Calculated properties

When ZrS (space group No. 187) (cell parameters taken from TiS) is calculated with PET-OMAD-S (machine-learned potential) (remark: without LO-TO splitting), the maximum zone-center phonon frequency (no LO-TO splitting) is 483 1/cm. When B2 AlNi is calculated with DFT-LDA (remark: without LO-TO splitting), the maximum zone-center phonon frequency (no LO-TO splitting) is 308 1/cm. We ran GGA-PBEsol on Ba2PI (space group No. 166) (remark: without LO-TO splitting) and found that its maximum zone-center phonon frequency (no LO-TO splitting) is 206 1/cm. When Ta2HfC3 (space group No. 139) is calculated with PET-OMAD-S (machine-learned potential) (remark: without LO-TO splitting), the maximum zone-center phonon frequency (no LO-TO splitting) is 662 1/cm. We ran PET-OMAD-S (machine-learned potential) on geikielite (TiMgO3) (space group No. 148) (remark: without LO-TO splitting) and found that its maximum zone-center phonon frequency (no LO-TO splitting) is 696 1/cm. In the lab, TiMgO3 (R-3) shows a highest zone-centre phonon of 714 cm⁻¹ (powder, 293 K, Raman spectroscopy). We ran GGA-PBEsol on L1₁-ordered CuPt (ε_biax = +3% in the (0001) plane, all other strains zero) (remark: without LO-TO splitting) and found that its maximum zone-center phonon frequency (no LO-TO splitting) is 223 1/cm. We ran GGA-PBEsol on NbVCN (space group No. 156) (remark: without LO-TO splitting) and found that its maximum zone-center phonon frequency (no LO-TO splitting) is 739 1/cm. We ran r²SCAN on Lu2O2F4 (space group No. 2) (remark: without LO-TO splitting) and found that its maximum zone-center phonon frequency (no LO-TO splitting) is 863 1/cm. We ran PET-OMAD-S (machine-learned potential) on CaGe2 (space group No. 164) (remark: without LO-TO splitting) and found that its maximum zone-center phonon frequency (no LO-TO splitting) is 231 1/cm. When NbOCl2 (space group No. 5) is calculated with r2SCAN+rVV10 (remark: without LO-TO splitting), the maximum zone-center phonon frequency (no LO-TO splitting) is 540 1/cm. We ran GGA-PBEsol on gray antimony (Sb) (at a pressure of 1 GPa) (remark: without LO-TO splitting) and found that its maximum zone-center phonon frequency (no LO-TO splitting) is 134 1/cm. In the lab, Sb (R-3m) at ambient pressure shows a highest zone-centre phonon of 155.8 cm⁻¹ (single crystal, 7 K, femtosecond pump-probe reflectivity). When Al2Ru3Cu (space group No. 164) is calculated with r²SCAN (remark: without LO-TO splitting), the maximum zone-center phonon frequency (no LO-TO splitting) is 350 1/cm. When BaAlGeH (space group P3m1) (at 2 GPa) is calculated with GGA-PBEsol (remark: without LO-TO splitting), the maximum zone-center phonon frequency (no LO-TO splitting) is 1258 1/cm. In experiments on BaAlGeH (P3m1) at ambient pressure, the highest zone-centre phonon is 1250 cm⁻¹ (powder, infrared and inelastic neutron scattering). We ran GGA-PBEsol on TaHfSi (space group No. 46) (remark: without LO-TO splitting) and found that its maximum zone-center phonon frequency (no LO-TO splitting) is 396 1/cm. When Ni2AuSi (space group No. 225) is calculated with SevenNet-0 (machine-learned potential) (remark: without LO-TO splitting), the maximum zone-center phonon frequency (no LO-TO splitting) is 198 1/cm. We ran PET-OMAD-S (machine-learned potential) on perovskite-type Rh3YB (remark: without LO-TO splitting) and found that its maximum zone-center phonon frequency (no LO-TO splitting) is 529 1/cm. We ran GFN1-xTB (tight binding) on α-Sn (space group Fd-3m) (+2% uniaxial strain along [111], other dimensions held) (remark: without LO-TO splitting) and found that its maximum zone-center phonon frequency (no LO-TO splitting) is 210 1/cm. As measured, Sn (alpha-Sn, diamond structure, Fd-3m) has a highest zone-centre phonon of 197 cm⁻¹ (film, Raman spectroscopy). We ran r²SCAN on Cu2HoLiCl6 (space group No. 31) (remark: without LO-TO splitting) and found that its maximum zone-center phonon frequency (no LO-TO splitting) is 409 1/cm. We ran r2SCAN+rVV10 on Sr3RuC4N4 (space group No. 1) (remark: without LO-TO splitting) and found that its maximum zone-center phonon frequency (no LO-TO splitting) is 1933 1/cm. When GaInO3 II (at a pressure of 6 GPa) is calculated with GGA-PBEsol (remark: without LO-TO splitting), the maximum zone-center phonon frequency (no LO-TO splitting) is 681 1/cm. When MoAgIrRu (space group No. 156) is calculated with GGA-PBEsol (remark: without LO-TO splitting), the maximum zone-center phonon frequency (no LO-TO splitting) is 262 1/cm. When WTl2O4 (space group No. 164) is calculated with r2SCAN+rVV10 (remark: without LO-TO splitting), the maximum zone-center phonon frequency (no LO-TO splitting) is 948 1/cm. We ran PBE+D3(BJ) on BiMg2Cl (space group No. 160) (remark: without LO-TO splitting) and found that its maximum zone-center phonon frequency (no LO-TO splitting) is 274 1/cm. We ran r²SCAN on Th2N2S (space group P-3m1) (remark: without LO-TO splitting) and found that its maximum zone-center phonon frequency (no LO-TO splitting) is 504 1/cm.